First-principles data

rhombohedral AlAs<sub>2</sub>In in R3m, electrons; HSE06 with spin–orbit coupling; S at carrier concentration 1e+18 cm⁻³ and T = 900 K -382 μV K⁻¹; S at carrier concentration 1e+19 cm⁻³ and T = 900 K -220 μV K⁻¹; S at carrier concentration 1e+20 cm⁻³ and T = 900 K -155 μV K⁻¹
monoclinic LaLiSr<sub>2</sub>Te<sub>4</sub> in P2/m; r2SCAN+rVV10; average volume per atom 34.5 Å³/atom
trigonal AgSe<sub>2</sub>Y in P3m1; HSE06 hybrid DFT; calculated E<sub>g</sub> (direct) 2.66 eV; calculated band-gap energy (incl. SOC) 2.47 eV; calculated E<sub>g</sub>^dir (with SOC) 2.54 eV
cubic potassium tantalate in Pm-3m; B3LYP (remark: without LO-TO splitting); highest-frequency Γ mode without LO–TO splitting 517 cm⁻¹ [experiment: highest zone-centre phonon = 543 cm⁻¹ (powder, 300 K, infrared reflectivity)]
tetragonal Au<sub>8</sub>Nb in I4/mmm; r2SCAN meta-GGA; average volume per atom 17.6 Å³/atom
tetragonal Ge<sub>4</sub>Ni<sub>3</sub>PdY<sub>2</sub> in P-4m2; r2SCAN meta-GGA; DOS at the Fermi level 0.52 per eV per atom
tetragonal AsGaInP in P-4m2, [001] axis strained uniaxially by -1.5%; HSE06 hybrid DFT; mean lateral strain ε<sub>lat</sub> 0.504 %
rock-salt aluminum nitride, Ni substituting for Al, under the most favorable growth conditions for the defect; r2SCAN with HSE06 band edges; formation energy in the +1 charge state with the Fermi level at the valence band maximum 1.02 eV; formation energy in the 0 charge state with the Fermi level at the valence band maximum 2.34 eV; formation energy in the -1 charge state with the Fermi level at the valence band maximum 3.88 eV; formation energy in the -2 charge state with the Fermi level at the valence band maximum 8.49 eV; formation energy in the -3 charge state with the Fermi level at the valence band maximum 14.05 eV
Mo3AlNi2 in P3m1; r2SCAN+rVV10; formation energy from the elements 0.16 eV/atom
triclinic C<sub>26</sub>H<sub>8</sub>Cl<sub>2</sub>F<sub>14</sub>N<sub>2</sub>O<sub>4</sub> in P-1; evGW0@r2SCAN; calculated band gap 3.94 eV
U3Cu3Sb4 in I-43d; r2SCAN meta-GGA; d<sub>NN</sub>(Cu–Sb) 2.70 Å; d<sub>NN</sub>(U–Cu) 2.97 Å
TaC (100) (Fm-3m)/InGaZnO<sub>4</sub> (11-20) (R3m) interface; r2SCAN+rVV10; shortest nearest-neighbour distance across the interface 2.05 Å; interface dipole Δ -0.49 eV
monoclinic Bi<sub>2</sub>CuO<sub>6</sub>Sb in P2<sub>1</sub>/c, Sn substituting for Bi, under the most favorable growth conditions for the defect; r2SCAN with HSE06 band edges; formation energy in the 0 charge state with the Fermi level at the valence band maximum 2.10 eV; formation energy in the -1 charge state with the Fermi level at the valence band maximum 3.28 eV
monoclinic BaF<sub>5</sub>Sc in C2/c; r2SCAN meta-GGA; mean atoms-in-molecules (AIM) charge on Ba 1.74 e; mean atoms-in-molecules (AIM) charge on Sc 2.27 e; mean atoms-in-molecules (AIM) charge on F -0.80 e
tetragonal HfO<sub>8</sub>V<sub>2</sub>Zr in P422; DFT (PBEsol); total magnetic moment per atom 0.17 μ_B/atom
hexagonal Al<sub>3</sub>Au<sub>2</sub>La in P6/mmm; r2SCAN meta-GGA; incompressibility 107 GPa
gamma-gallium selenide, +2% strain along [1-100], no Poisson relaxation; DD-r2SCANH; calculated band gap 1.98 eV [experiment: unstrained GaSe (R3m): band gap = 2.1 eV (Photoluminescence)]
PdGeS3 in C2/m, interstitial S, in the growth that favours it most; r2SCAN+rVV10 with HSE06 band edges (remark: further charges may be stable); E<sub>form</sub> (E<sub>F</sub> at midgap) 1.86 eV
cubic AlIn<sub>3</sub>N<sub>4</sub> in Pm-3m; DFT (PBEsol); average volume per atom 11.7 Å³/atom
orthorhombic MgPt<sub>2</sub>Zn<sub>5</sub> in Immm; r2SCAN meta-GGA (remark: elastically unstable); stiffness matrix element C<sub>11</sub> 170 GPa; stiffness matrix element C<sub>12</sub> 68.2 GPa; stiffness matrix element C<sub>13</sub> 92.4 GPa; stiffness matrix element C<sub>22</sub> 209 GPa; stiffness matrix element C<sub>23</sub> 28.8 GPa; stiffness matrix element C<sub>33</sub> 175 GPa
orthorhombic BaGeMnS<sub>4</sub> in Fdd2; HSE06 hybrid DFT; calculated E<sub>g</sub> (direct) 3.19 eV
trigonal CrMn<sub>2</sub> in P-3m1; r2SCAN meta-GGA; EFG tensor eigenvalue V<sub>zz</sub> for Cr 0.12 ×10²¹ V/m²; η of the EFG at Cr 0.00; magnitude of the Cr quadrupole coupling constant 0.423 MHz; frequency of the uppermost Cr NQR line 0.212 MHz; EFG tensor eigenvalue V<sub>zz</sub> for Mn -0.24 ×10²¹ V/m²; η of the EFG at Mn 0.00
triclinic C<sub>10</sub>H<sub>8</sub>CoN<sub>2</sub>O<sub>6</sub>V<sub>2</sub> in P-1; r2SCAN+rVV10; electron density-of-states effective mass 11 m₀; effective DOS N<sub>c</sub> (T = 300 K) 9.4e+20 cm⁻³; energy of the next same-spin conduction band above the lowest conduction band 0.05 eV; m<sub>h</sub>* 29 m₀; hole density-of-states effective mass 12 m₀; effective density of states in the valence band at 300 K 1e+21 cm⁻³
triclinic AuInSe<sub>2</sub> in P-1; r2SCAN+rVV10; formation energy from the elements -0.38 eV/atom
Pm-3m TmIn3(110) on Fd-3m C(110), fit 4; r2SCAN+rVV10; shortest nearest-neighbour distance across the interface 2.24 Å
Nb2Co2Ni in Immm; r2SCAN meta-GGA; average spin moment per Co atom including induced moments 0.71 μ_B
tetragonal InPd<sub>5</sub>Y<sub>2</sub> in I4mm; r2SCAN meta-GGA; resistivity–mean free path product along the worst axis 22.9 ×10⁻¹⁶ Ω m²
hexagonal HfMn<sub>2</sub> in P6<sub>3</sub>/mmc, (0001) facet, top layer half a layer of Mn, then Hf; r2SCAN meta-GGA; directionally averaged tensile surface stress 0.4 N/m
tetragonal Ag<sub>2</sub>BaSe<sub>4</sub>Si in I-42m, (101) facet, top layer half a layer of Ba, then Se; r2SCAN+rVV10; directionally averaged tensile surface stress 0.5 N/m
tetragonal PdRhZn<sub>2</sub> in P4/mmm; r2SCAN meta-GGA; electron-phonon resistivity at 300 K 3.8 micro-ohm cm
Y5RuSn2 in Pnma; r2SCAN meta-GGA; EFG tensor eigenvalue V<sub>zz</sub> for Ru -9.80 ×10²¹ V/m²; η of the EFG at Ru 0.71; magnitude of the Ru quadrupole coupling constant 109 MHz; frequency of the uppermost Ru NQR line 30.3 MHz; EFG tensor eigenvalue V<sub>zz</sub> for Sn 7.44 ×10²¹ V/m²; η of the EFG at Sn 0.34
orthorhombic CoMg<sub>4</sub> in Ibam; r2SCAN meta-GGA; incompressibility 47 GPa